Simulation summary

At the r²SCAN level, CaO (calcia) [I4/mcm, #140] shows an energy of formation of -3.05 eV/atom. Experiment gives CaO (Fm-3m) a formation enthalpy of -635 kJ/mol (298 K, Kubaschewski thermochemical tables).